First-principles data

Within hybrid DFT (HSE06), O$_6$Sr$_3$V$_2$ (P$\bar{1}$, #2) is found to have a magnitude of the largest V magnetic moment within atomic spheres of 1.51 μ_B. Within hybrid DFT (HSE06), Rb3Co2Br8 (R-3m) is found to have a magnitude of the largest Co magnetic moment within atomic spheres of 2.50 μ_B. Within hybrid DFT (HSE06), CoFeO$_{12}$P$_4$ (C2/c, #15) is found to have a magnitude of the largest Fe magnetic moment within atomic spheres of 3.48 μ_B and a magnitude of the largest Co magnetic moment within atomic spheres of 2.64 μ_B. Within hybrid DFT (HSE06), AuO$_8$RuS$_2$ (P$\bar{1}$, #2) is found to have a magnitude of the largest Ru magnetic moment within atomic spheres of 0.64 μ_B. Measurements on Cl2Fe2O5Sr3 (I4/mmm) find an ordered moment of 4.4 μB (for Fe, at a low temperature, by neutron diffraction, on a powder). Within hybrid DFT (HSE06), Cl$_2$Fe$_2$O$_5$Sr$_3$ (I4/mmm, #139) is found to have a magnitude of the largest Fe magnetic moment within atomic spheres of 3.81 μ_B. Na3CoO4 (Fmm2, orthorhombic) was studied in hybrid DFT (HSE06), where its magnitude of the largest Co magnetic moment within atomic spheres equals 2.42 μ_B and its magnitude of the largest O magnetic moment within atomic spheres equals 0.31 μ_B. CaCrO$_7$P$_2$ (P$\bar{1}$, #2) was studied in hybrid DFT (HSE06), where its magnitude of the largest Cr magnetic moment within atomic spheres equals 3.13 μ_B. F$_6$Fr$_2$HgRb (Fm$\bar{3}$m, #225) was studied in hybrid DFT (HSE06), where its magnitude of the largest Hg magnetic moment within atomic spheres equals 0.35 μ_B and its magnitude of the largest F magnetic moment within atomic spheres equals 0.19 μ_B. I$_2$OPa (R3m, #160) was studied in hybrid DFT (HSE06), where its magnitude of the largest Pa magnetic moment within atomic spheres equals 0.69 μ_B. Within hybrid DFT (HSE06), ordered VOBr$_{0.5}$Cl$_{0.5}$ (Pmm2, #25) is found to have a magnitude of the largest V magnetic moment within atomic spheres of 1.52 μ_B. As measured, YNiO3 (monoclinic perovskite, P21/c) has an ordered moment of 1.4 μB (for Ni, Ni2+ site of charge-disproportionated structure). yttrium nickelate (R$\bar{3}$c, #167) was studied in hybrid DFT (HSE06), where its magnitude of the largest Ni magnetic moment within atomic spheres equals 1.15 μ_B. RaFe2CmO5 (P4/mmm) was studied in hybrid DFT (HSE06), where its largest absolute local magnetic moment on Cm (within atomic spheres) equals 6.56 μ_B, its magnitude of the largest Fe magnetic moment within atomic spheres equals 3.77 μ_B and its magnitude of the largest O magnetic moment within atomic spheres equals 0.20 μ_B. Within hybrid DFT (HSE06), Ba$_2$Cr$_2$O$_8$Sr (P1, #1) is found to have a magnitude of the largest Cr magnetic moment within atomic spheres of 0.77 μ_B. BaO$_4$OsRb$_2$ (I$\bar{4}$, #82) was studied in hybrid DFT (HSE06), where its magnitude of the largest Os magnetic moment within atomic spheres equals 0.84 μ_B and its magnitude of the largest O magnetic moment within atomic spheres equals 0.14 μ_B. H$_4$O$_9$P$_2$V (P4/ncc, #130) was studied in hybrid DFT (HSE06), where its magnitude of the largest V magnetic moment within atomic spheres equals 0.73 μ_B and its magnitude of the largest O magnetic moment within atomic spheres equals 0.11 μ_B. Within hybrid DFT (HSE06), weberite manganese pyroantimonate is found to have a magnitude of the largest Mn magnetic moment within atomic spheres of 4.33 μ_B. Ba2InUO6 (I4/m) was studied in hybrid DFT (HSE06), where its magnitude of the largest U magnetic moment within atomic spheres equals 0.87 μ_B. Within hybrid DFT (HSE06), FeGa2F9 (P-3m1) is found to have a magnitude of the largest Fe magnetic moment within atomic spheres of 4.15 μ_B. Within hybrid DFT (HSE06), Tl2Co3F8 (C2/m) is found to have a magnitude of the largest Co magnetic moment within atomic spheres of 2.65 μ_B. FeLaO$_6$Po (P$\bar{3}$1c, #163) was studied in hybrid DFT (HSE06), where its magnitude of the largest Fe magnetic moment within atomic spheres equals 4.06 μ_B. Within hybrid DFT (HSE06), Cs2CuF6 (I4/mmm) is found to have a magnitude of the largest Cu magnetic moment within atomic spheres of 0.52 μ_B and a magnitude of the largest F magnetic moment within atomic spheres of 0.14 μ_B. Within hybrid DFT (HSE06), Br$_6$CeKMg (P$\bar{3}$1c, #163) is found to have a magnitude of the largest Ce magnetic moment within atomic spheres of 0.99 μ_B. As measured, O5PV2 (C2/c) has an ordered moment of 1.2 μB (single crystal, for V, 4 K, single-crystal neutron diffraction). Within hybrid DFT (HSE06), O$_5$PV$_2$ (I4$_1$/amd, #141) is found to have a magnitude of the largest V magnetic moment within atomic spheres of 1.92 μ_B. HfMn$_2$O$_6$Sn (R3, #146) was studied in hybrid DFT (HSE06), where its magnitude of the largest Mn magnetic moment within atomic spheres equals 4.19 μ_B.